Computed values

Fe(110) on YF3(010) (β-YF3 structure); r2SCAN+rVV10 (remark: this method failed a lab check: a work of adhesion's change between two substrates); W_sep 0.51 J m⁻²; work of adhesion Wad (at most 2γ_metal) 0.51 J m⁻²; angle of contact 145 degrees
Tl₃B₃Se₁₀ (P-1); DFT (r2SCAN); formation energy -0.29 eV per atom
Li₂AuIn (F-43m); DFT (r2SCAN); plasma energy 7.60 eV; root-mean-square Fermi velocity 11.3 ×10⁵ m/s; electrical resistivity times electron MFP 9.82 ×10⁻¹⁶ Ω m²
BaYAgS₃ (C2/m); r2SCAN+rVV10; elastic tensor component C44 41.1 GPa; elastic tensor component C55 24.0 GPa; elastic tensor component C66 28.7 GPa; elastic tensor component C15 3.1 GPa; elastic tensor component C25 -1.9 GPa; elastic tensor component C35 -3.0 GPa
LaNi₄Pd₈ (I4/mmm); DFT (r2SCAN); total magnetic moment per atom 0.36 μB per atom
Y₂Ga₇ (P-3m1); DFT (r2SCAN); mean atoms-in-molecules (AIM) basin volume for Y 16.6 Å³; mean atoms-in-molecules (AIM) basin volume for Ga 19.5 Å³
C₆H₆Br₂Cl₂CuN₄ (P2₁/c); r2SCAN+rVV10; total magnetic moment per atom 0.05 μB per atom
SrSiTeO₆ (P312); hybrid DFT (HSE06); theoretical direct gap Eg^dir 5.60 eV
Rb4SeS (R-3m); r2SCAN+rVV10; number of electrons in occupied 4p states per Rb atom 6.0; normalized first moment of the occupied Rb 4p projected density of states about the VBM -10.71 eV; number of electrons in occupied 4p states per Se atom 5.4; normalized first moment of the occupied Se 4p projected density of states about the VBM -0.25 eV; number of electrons in occupied 3p states per S atom 5.4; normalized first moment of the occupied S 3p projected density of states about the VBM -0.34 eV
CdAlSbTe (Pca21); hybrid DFT (HSE06); theoretical energy gap 1.91 eV
Ni₁₅AlGe₄ (P4/mmm); DFT (r2SCAN); total magnetic moment per atom 0.09 μB per atom
copper tantalum sulfide (Cu₃TaS₄) (P-43m); DFT-PBEsol (remark: without LO-TO splitting); ω_max(Γ) 410 cm⁻¹; vs observed: Cu3TaS4 (P-43m): highest zone-centre phonon = 413 cm⁻¹ (nanostructure, Raman)